First-principles data

At the GGA-PBEsol level, BaRhIrSn2 in P4/nmm (remark: doubtful: the k-mesh, or the interpolation on it, may be too coarse) shows an electronic DOS in a window of about ±0.2 eV centered on the Fermi energy of 0.662 states/eV per atom.
At the GGA-PBEsol level, Tl2SeSO5 in P1 (fixed Cs2SeSO5 cell) shows a lowest q = 0 optical phonon frequency ν_opt (minus sign if imaginary) of 17.55 cm^-1.
As measured, HgO (Pnma) has a density of 11.14 g/cm³ (293 K, red form) and a bulk modulus of 44 GPa (powder, high-pressure X-ray diffraction). At the r2SCAN+rVV10 level, orthorhombic mercuric oxide shows a shear elastic modulus of 15.8 GPa, a Young modulus of 43.0 GPa, a Poisson ratio (ν) of 0.36, a calculated density of 11.2 g/cm^3, a bulk modulus of 47.4 GPa and an elastic anisotropy index Aᵁ of 1.3.
According to GGA-PBEsol, Cd2YSnN in P4/mmm has a resistivity–mean free path product in the basal plane of 22.66 10⁻¹⁶ Ω m², an out-of-plane (c-axis) ρλ product of 29.31 10⁻¹⁶ Ω m², a VRH Poisson's ratio of 0.296, a speed of sound (longitudinal, polycrystalline) of 4.351 km s⁻¹, an isotropic aggregate V_S of 2.341 km s⁻¹ and a Θ_D (elastic) of 287.6 K.
At the r²SCAN level, AgZn2GaSe4 in Pm (temp. 300 K) shows a frequency at which the normalised accumulated lattice thermal conductivity for 100 nm crystallites reaches 50% of 54 cm^-1 and a frequency at which the normalised accumulated lattice thermal conductivity for 100 nm crystallites reaches 90% of 112 cm^-1.
At the r²SCAN level, the (101) surface of ZnSiSb2 in I-42d shows a surface energy σ of 0.58 J m⁻².
According to HISS, Ta3Tl in P4/mmm has an electronic DOS in a window of about ±0.2 eV centered on the Fermi energy of 0.382 states/eV per atom and an average v_F of 4.586 10⁵ m/s.
According to r²SCAN, La3RhGa in C2/m has a plasma energy ħω_p of 2.57 eV, a square root of the mean-square Fermi velocity of 3.13 ×10⁵ m/s, a bulk resistivity × electron mean free path of 24.9 ×10⁻¹⁶ Ω m², a min. plasma freq. of 2.43 eV, a largest principal plasma frequency of 2.81 eV and a figure of merit ρλ along the optimal transport axis of 21.5 ×10⁻¹⁶ Ω m².
At the r2SCAN with HSE06 band edges level, a gadolinium-for-zinc substitution (Gd(Zn)) in ZnSnAsP in I212121 (at the defect's most favorable μ limit) shows a defect formation energy of the 0 charge state for E_F at the valence band edge of 2.45 eV.
According to mBEEF, Sc3Pd2Ag in P4/mmm has an electronic DOS in a window of about ±0.2 eV centered on the Fermi energy of 0.650 states/eV per atom.
According to r2SCAN+rVV10, Sr2Dy2CuAuTe6 in P21/m has an average volume per atom of 29.7 Å3/atom.
According to HSE06+SOC, holes in GeSb2Te4 in R3m has a (S²σ/τ)_max at room temperature of 3.6 ×10¹⁰ W/(m K² s), a (S²σ/τ)_max at T = 600 K of 8.5 ×10¹⁰ W/(m K² s) and a (S²σ/τ)_max at T = 900 K of 13 ×10¹⁰ W/(m K² s).
According to PBEsol+DMFT, a 2D slab of NbSn2S6 in P-31m (1 ML) has a largest screened d-shell local moment in the paramagnetic phase of 0.202 Bohr magnetons, a max. d-shell μ_inst of 1.654 Bohr magnetons and a quasiparticle mass enhancement of 1.122.
At the r²SCAN level, Rh2FeSn in Fm-3m shows an unscreened free-carrier plasma energy ħω_p of 1.44 eV, a lowest plasmon excitation energy of 14.08 eV, a solar absorptance of an opaque sample of 46 %, a VLT (10 nm film) of 20 % and an average imaginary part of the interband relative permittivity (800–2500 nm) of 29.
According to r2SCAN+rVV10, C13H9F2NO in P-1 has a B/G ratio of 1.90, a longitudinal elastic wave velocity (v_l) of 4.10 km s⁻¹, a transverse wave speed c_T of 2.28 km s⁻¹, an average speed of sound of 2.54 km s⁻¹, a T_Debye of 362 K and a glass limit of κ_lat of 1.1 W/mK.
At the PET-OMat-S (machine-learned potential) level, NiZrF6 in Fm-3m (+0.75% equibiaxial strain in (001)) shows an energy difference ΔE with respect to the unstrained lattice of 1.206 meV atom⁻¹ and a mean in-plane stress (negative in compression) of 1.521 GPa.